{"compound": "hexagonal perovskite RbMgH₃", "method": "r2SCAN meta-GGA", "cell volume per atom [A^3/atom]": 14.3}
{"compound": "D8m V₅Si₃", "system": "isolated Ga solute atom", "method": "r2SCAN meta-GGA", "remark": "it replaces Si; with a chemical potential of -1.19 eV for the replaced atom", "enthalpy of dissolution of the solute from its elemental form [eV]": -0.19}
{"compound": "CuScS₂", "space_group": "I4̄2d, #122", "measured": "CuScS2 (P3m1): band gap 2.05 eV (powder, diffuse reflection spectroscopy)", "method": "HSE06 hybrid DFT", "calculated band gap Eg [eV]": 2.19}
{"compound": "MgPtAgIn", "space_group": "F4̄3m, #216", "method": "r2SCAN meta-GGA", "5p orbital population per In atom (occupied states)": 2.8, "In 5p-band center vs. EF (occupied states) [eV]": -3.56}
{"compound": "MoPt", "space_group": "Pmma", "system": "+1% uniaxial strain along [100]", "method": "revTPSS", "calculated band gap Eg [eV]": 0.00}
{"compound": "tetragonal MoSi₂", "system": "(110) face", "method": "r2SCAN meta-GGA", "γ_surf [J m⁻²]": 2.30}
{"compound": "BaCaFeN₂", "space_group": "C2/m, #12", "method": "r2SCAN meta-GGA", "hull distance [meV atom⁻¹]": 35, "E_coh [eV/atom]": 4.43, "density ρ [g/cm^3]": 4.41}
{"compound": "NiPd₄O₅", "space_group": "Ama2, #40", "system": "temperature: 300", "method": "Boltzmann equation in r²SCAN+U", "average phonon linewidth-to-frequency ratio at 300 K from the Boltzmann transport equation with r2SCAN+U [%]": 0.49, "coherence fraction κC/κL at 300 K (r2SCAN+U, BTE) [%]": 1.57}
{"compound": "Ni₆ZnGe", "space_group": "P6̄m2, #187", "method": "DFT (PBEsol)", "density of electronic states g(E) within roughly 0.2 eV on either side of the Fermi level [states/eV per atom]": 1.076, "near-EF spin polarization [%]": -37.15, "largest atomic spin magnetic moment [Bohr magnetons]": 0.183}
{"compound": "Li₄Sr₄Bi₃Sb", "space_group": "I4mm, #107", "system": "ε_[100] = -0.75%, uniaxial", "method": "PET-OMAD-S (machine-learned potential)", "total energy per atom referenced to zero strain [meV atom⁻¹]": 0.286, "uniaxial stress (+ tensile, − compressive) [GPa]": -0.449}
{"compound": "Cs₂AgNpI₆", "space_group": "P3̄m1, #164", "method": "r²SCAN+U", "average Bader volume of Cs [Å^3]": 44.9, "average Bader volume of Ag [Å^3]": 20.8, "average Bader volume of Np [Å^3]": 22.7, "average Bader volume of I [Å^3]": 52.8}
{"compound": "EuAg₂", "space_group": "Imma, #74", "method": "r2SCAN meta-GGA", "single-crystal elastic constant C11 [GPa]": 89.5, "single-crystal elastic constant C12 [GPa]": 32.0, "single-crystal elastic constant C13 [GPa]": 56.2, "single-crystal elastic constant C22 [GPa]": 67.3, "single-crystal elastic constant C23 [GPa]": 33.2, "single-crystal elastic constant C33 [GPa]": 85.7}
{"compound": "BeZnSe2", "space_group": "P-4m2", "method": "r2SCAN meta-GGA", "formation energy from the elements [eV/atom]": -0.87}
{"compound": "SrCa₂BiN", "space_group": "P4/mmm, #123", "method": "r²SCAN+rVV10", "electric field gradient Vzz at N [×10²¹ V/m²]": -0.89, "asymmetry parameter η of the N EFG tensor": 0.00, "modulus of the nitrogen nuclear quadrupole coupling e²Qq/h [MHz]": 0.438, "highest nuclear quadrupole resonance frequency of nitrogen [MHz]": 0.328}
{"compound": "C₁₈H₄CuF₁₀N₂O₄", "space_group": "P1̄, #2", "method": "r²SCAN+rVV10", "mean atoms-in-molecules (AIM) charge on Cu [e]": 1.20, "mean atoms-in-molecules (AIM) charge on C [e]": 0.68, "mean atoms-in-molecules (AIM) charge on O [e]": -1.23, "mean atoms-in-molecules (AIM) charge on N [e]": -1.29, "mean atoms-in-molecules (AIM) charge on H [e]": 0.17, "mean atoms-in-molecules (AIM) charge on F [e]": -0.66}
{"compound": "GeV₄Se₈", "space_group": "I4̄m2, #119", "method": "r2SCAN meta-GGA", "4s orbital population per Ge atom (occupied states)": 1.4, "Ge 4s-band center vs. EF (occupied states) [eV]": -9.70, "4p orbital population per Ge atom (occupied states)": 2.1, "3d orbital population per V atom (occupied states)": 3.7, "V 3d-band center vs. EF (occupied states) [eV]": -1.92, "4p orbital population per Se atom (occupied states)": 4.5}
{"compound": "tetragonal CuGaTe₂ (110)/cubic CaSe (100)", "method": "r²SCAN+rVV10 with HSE06 band edges", "barrier height for holes going from the film to the substrate [eV]": 1.43, "barrier height for electrons going from the substrate to the film [eV]": -0.22}
{"compound": "K₂AmP₄O₁₂", "space_group": "I4̄, #82", "method": "r²SCAN shifted to the HSE06 gap", "long-wavelength limit of the optical refractive index n∞": 1.61, "high-frequency dielectric constant ε∞": 2.61, "refractive index at a wavelength of 589 nm": 1.65, "optical birefringence (λ → ∞)": 0.011, "589 nm birefringence": 0.017, "energy at which direct absorption first reaches 1 per micrometre [eV]": 3.53}
{"compound": "HoRuGa3", "space_group": "Pm-3m", "method": "r2SCAN meta-GGA", "cell volume per atom [A^3/atom]": 17.1}
{"compound": "Sr₃P₂", "space_group": "Ia3̄, #206", "method": "HSE06 hybrid DFT", "calculated direct band gap [eV]": 2.07, "calculated band gap in the presence of spin-orbit coupling [eV]": 2.02}
{"compound": "P3121 Te(10-10) on Pnma GeS(100)", "method": "r²SCAN+rVV10", "work of separation (WoS) [J m⁻²]": 0.32, "closest atomic contact across the interface [Å]": 3.43, "interface dipole Δ [eV]": -0.01}
{"compound": "gillespite-type SrCrSi₄O₁₀", "method": "r²SCAN+U and HSE06", "frequency ω of the strongest infrared-active mode [1/cm]": 1005, "integrated IR intensity (strongest peak) [km/mol]": 2425, "total integrated IR intensity [km/mol]": 12143, "highest LO frequency of the IR-active modes [1/cm]": 1286}
{"compound": "PtZn2", "space_group": "P-6m2", "system": "no spin", "method": "r2SCAN meta-GGA", "density ρ [g/cm^3]": 12.35, "E_coh [eV/atom]": 3.27, "D(EF) [per eV per atom]": 0.238}
{"compound": "ScGaS3", "space_group": "P3c1", "method": "r²SCAN+rVV10", "energy of exfoliation [meV/Å^2]": 20.2}